DFT results

Within r2SCAN, hafnium(III) nitride (space group P-6m2) is found to have an atomic volume of 12 A^3/atom. Experiment gives HfN (Fm-3m) a volume of 11.53 Å³/atom (diffraction).
Within r2SCAN, HfAg2GeO5 (space group P2_1/c) is found to have a computed minimum direct band gap of 1.63 eV.
Ca2Ta2O7(110) on top of SrBi2O4(100) was studied in r2SCAN+rVV10 with HSE06 band edges, where its valence-band offset (film minus the substrate) equals 0.75 eV and its conduction-band offset (film minus the substrate) equals 0.93 eV.
Sc2ZnAl5 (space group Pbam) was studied in r2SCAN, where its absolute value of eQV_zz/h at the zinc nucleus equals 8.07 MHz and its highest ν_NQR(Zn) equals 2.42 MHz.
Pd5HfGe (space group P4/mmm) was studied in r2SCAN, where its atomic volume equals 16 A^3/atom.
Fd-3m YNi2(111) on P-3m1 BaMg2Sb2(0001) was studied in r2SCAN+rVV10 with HSE06 band edges (remark: this method failed a lab check: a barrier's change between two metals on one substrate), where its n-type SBH equals 0.39 eV and its p-type SBH equals 0.77 eV.
Antimony substituting for iridium in IrCa4O6 (space group R-3c) (1 out of 4) was studied in optB88-vdW, where its cell spin magnetic moment equals 2 Bohr magnetons and its highest spin moment of any atom equals 0.527 Bohr magnetons.
Within r2SCAN, AuPt6Rh (space group P4/mmm) is found to have an average Bader charge of Rh of 0.36 e, an average Bader charge of Pt of -0.07 e and an average Bader charge of Au of 0.03 e.